Formula	Space group	Theory	Isotropic shear modulus [GPa]	Isotropic Young's modulus [GPa]	Poisson coefficient ν in the isotropic approximation	C11 [GPa]	C12 [GPa]	C13 [GPa]	measured
chalcopyrite copper gallium diselenide	-	revPBE+D3	28.7	75.8	0.322	94.0	59.3	59.5	-
cubic Sc2O3	Ia-3	HSEsol	91.7	237	0.295	303	138	138	shear modulus 90 GPa (cubic, 293 K), Young's modulus 229 GPa (powder, sonic resonance), Poisson's ratio 0.288 (polycrystal, 99.8% dense, ultrasonic pulse-echo)
hcp cadmium	P6₃/mmc, hexagonal	LDA	27.1	71.8	0.324	140	60.3	51.2	shear modulus 24.1 GPa, Young's modulus 55 GPa (298 K), Poisson's ratio 0.295 (polycrystal), C11 121.2 GPa (single crystal), C12 39.5 GPa (hcp, single crystal, 300 K, adiabatic), C13 39.9 GPa (single crystal, 300 K)
hcp gadolinium	-	revPBE+D3	24.9	61.0	0.223	75.3	24.3	14.0	shear modulus 22.3 GPa, Young's modulus 54.6 GPa (single crystal, Hill average of measured single-crystal constants), Poisson's ratio 0.259 (α, 298 K), C11 66.67 GPa (hexagonal, single crystal, 298 K), C12 24.99 GPa (hexagonal, single crystal, 298 K), C13 20.7 GPa (single crystal)